1. WHCl6 (P-1): r2SCAN+U+rVV10 EFG tensor eigenvalue V_zz for W -29.3 ×10²¹ V/m², tungsten electric field gradient (EFG) asymmetry parameter 0.24, EFG tensor eigenvalue V_zz for H 0.53 ×10²¹ V/m², hydrogen electric field gradient (EFG) asymmetry parameter 0.25, H quadrupolar coupling magnitude 0.037 MHz, frequency of the uppermost H NQR line 0.030 MHz
2. orthorhombic ordered Sn0.25Ge0.5Si0.25O2 (Cmmm, #65): mBJ conduction-band effective mass 0.33 m_e
3. YSc3Rh2 (Pmc21): r²SCAN reflectance at 450 nm 47 %, reflectance at 550 nm 45 %, reflectance at 633 nm 51 %, reflectance at 650 nm 52 %
4. IrPTe (P21/c): r2SCAN + SOC magnitude of the valence-band spin splitting 0.00 meV, coefficient α of the SOC-induced valence-band spin splitting 0.00 eV Å, spin-splitting energy ΔE (CB) 0.00 meV, CB spin-splitting coefficient α 0.00 eV Å
5. Ag4AlSn (P4/mmm): r²SCAN plasma frequency 6.13 eV, r.m.s. Fermi speed 11.2 ×10⁵ m/s, ρ_0 × λ 15.6 ×10⁻¹⁶ Ω m², smallest principal plasma frequency 4.92 eV, maximum plasma energy ħω_p 6.65 eV, ρλ along the most favorable axis 13.5 ×10⁻¹⁶ Ω m²
6. rock-salt BaO (Fm-3m): r2SCAN+D3 polycrystalline shear modulus G 38.0 GPa, effective isotropic Young modulus Y 98.1 GPa, ν (polycrystalline) 0.290, second-order elastic constant C11 138 GPa, second-order elastic constant C12 48.2 GPa, second-order elastic constant C13 48.2 GPa; vs experiment: shear modulus 35.4 GPa, Poisson's ratio 0.287 (rock salt, 296 K, adiabatic, Hill average of single-crystal constants, ultrasonic pulse), C11 126 GPa, C12 48.1 GPa (single crystal, 293 K, ultrasonic)
7. LaCuO3 (P4/mbm): r²SCAN energy separation to the next valence band of the same spin 0.00 eV
8. orthorhombic SrCa2HgF8 (Pmmm, #47): r2SCAN + SOC magnitude of the valence-band spin splitting 0.00 meV, coefficient α of the SOC-induced valence-band spin splitting 0.00 eV Å, spin-splitting energy ΔE (CB) 0.00 meV, CB spin-splitting coefficient α 0.00 eV Å
9. tetragonal LaRhIrGe2 (P4/nmm, #129): r²SCAN DOS at the Fermi level 0.57 per eV per atom
10. orthorhombic Sc2ZnGa5 (Pbam, #55): r²SCAN ρλ along the worst axis 15.6 ×10⁻¹⁶ Ω m²
11. Na3PmBi2Te6 (C2/m): r2SCAN+rVV10 (remark: 4f levels left out) energy above the convex hull 6 meV per atom, density 5.97 g/cm³, ΔE_f with SOC -0.906 eV per atom
12. orthorhombic GeNbTe4 (Cmc21, #36): r2SCAN+rVV10 mean Bader atomic volume of germanium 18.3 Å^3, mean Bader atomic volume of niobium 15.1 Å^3, mean Bader atomic volume of tellurium 33.9 Å^3